First-principles data

Task: estimate the r2SCAN+rVV10 result for PuCsCl6 (space group C2/m, no. 12).
Answer: ΔHf -1.96 eV per atom

Q: What does r²SCAN give for C15 Zn2Mg (space group Fd-3m, no. 227)?
A: The ΔHf is -0.15 eV per atom.
As measured, Zn2Mg (ε) has a formation enthalpy of -32.7 kJ/mol, or -0.113 eV/atom.

Q: What does r²SCAN give for Pt3La2Si5 (space group Ibam, no. 72)?
A: The ΔHf is -1.06 eV per atom.

Q: What does rVV10 give for C2H6Cl2STe (space group P21, no. 4)?
A: The ΔHf is -0.33 eV per atom.

Q: What does r2SCAN+U give for Ni3TeO6 (trinickel tellurate) (space group Pnnm, no. 58)?
A: The ΔHf is -1.07 eV per atom.
As measured, Ni3TeO6 (R3) has a formation enthalpy of -1265 kJ/mol (powder, 298 K, transpiration vapour pressure).

Task: estimate the r²SCAN result for Tl2Mg2Mo3O12 (space group P213).
Answer: ΔHf -2.19 eV per atom

Task: estimate the r²SCAN result for Mg6CuIn3 (space group P21/m).
Answer: ΔHf -0.04 eV per atom

Task: estimate the r2SCAN+rVV10 result for VNbO4F2 (space group P21/c, no. 14).
Answer: ΔHf -2.90 eV per atom

Q: What does GGA-PBEsol give for La2Zn (space group Cmcm, no. 63)?
A: The ΔHf is -0.16 eV per atom.

Q: What does r²SCAN give for HfZr2Ni3Al3 (space group Amm2)?
A: The ΔHf is -0.68 eV per atom.

Task: estimate the r2SCAN+rVV10 result for YF3 (yttrium(III) fluoride) (space group P-3c1, no. 165).
Answer: ΔHf -4.52 eV per atom
Measurements on YF3 (Pnma) find a formation enthalpy of -1718.8 kJ/mol (298 K).

Q: What does r²SCAN give for Ti5Mn4Fe (space group P4/mmm)?
A: The ΔHf is -0.14 eV per atom.